## Mo₄SiC₂P (P6̄m2)
PET-OMat-S (machine-learned potential) results
average volume per atom: 12.7 Å³/atom

## Ga₃Ti₄Si₅ (Cm)
r²SCAN results
average volume per atom: 14.8 Å³/atom

## Al₂BAs₃ (P3m1), +1% axial strain in the [0001] direction
PET-OMAD-S (machine-learned potential) results
average volume per atom: 19.9 Å³/atom

## ZrHf₃Si₂Te₂ (P3m1)
HSE06 results
average volume per atom: 21.5 Å³/atom

## AgIr₂Ca₆ (Immm)
r²SCAN results
average volume per atom: 27.7 Å³/atom

## SnTi₃ (Pm3̄m), ε_biax = -1.6% in the (001) plane
r²SCAN results
average volume per atom: 17.8 Å³/atom

## HfCu₂STe₂ (C2/m)
PET-OMat-S (machine-learned potential) results
average volume per atom: 23.4 Å³/atom

## chalcopyrite ZnGeSb₂
r2SCAN+rVV10 results
average volume per atom: 28.1 Å³/atom

## CaCu5-type Pt₅Sr, ε_biax = +2.4% in the (101̄0) plane
r²SCAN results
average volume per atom: 19.2 Å³/atom
observed: unstrained Pt5Sr (P6/mmm): volume 18.35 Å³/atom (diffraction)

## Ba13Nb14O42 (P-1)
HSE06 results
average volume per atom: 13.7 Å³/atom

## Al3GaSi2O10 (Pnn2)
r²SCAN results
average volume per atom: 10.9 Å³/atom

## CuNpPO (P4/nmm)
PET-OMat-S (machine-learned potential) results
average volume per atom: 14.5 Å³/atom
observed: volume 14.57 Å³/atom (100 K, diffraction)

## KNa3 (P63/mmc)
r²SCAN results
average volume per atom: 46.6 Å³/atom

## VTiB₂ (P2₁/m), superlattice period 4 + 4
PET-MAD-S 1.6 (machine-learned potential) results
average volume per atom: 9.8 Å³/atom

## CdTlAsBr₆ (P312)
r2SCAN+rVV10 results
average volume per atom: 33.1 Å³/atom

## OsAc₂TlO₈ (P1̄)
r²SCAN results
average volume per atom: 15.3 Å³/atom

## Y(OH)2Br (P21/m)
r2SCAN+rVV10 results
average volume per atom: 12.5 Å³/atom

## Ti₂WSi₃ (Amm2)
r²SCAN results
average volume per atom: 14.3 Å³/atom

## RuTiAs (Ima2)
r²SCAN results
average volume per atom: 14.8 Å³/atom

## MnBiO₃ (C2/c)
r2SCAN+U results
average volume per atom: 12.5 Å³/atom

## MoTiSi₂C₄ (P3m1)
HSE06 results
average volume per atom: 11.6 Å³/atom

## Al₄Fe₃Mn₂ (R3̄), non-spin-polarized
r²SCAN results
average volume per atom: 11.5 Å³/atom

## CaCoNiP2 (I-4m2)
r²SCAN results
average volume per atom: 14.1 Å³/atom

## NiAs-type AlAs, -1% axial strain in the [0001] direction
SCAN results
average volume per atom: 17.9 Å³/atom
observed: unstrained AlAs (F-43m): volume 22.67 Å³/atom (diffraction)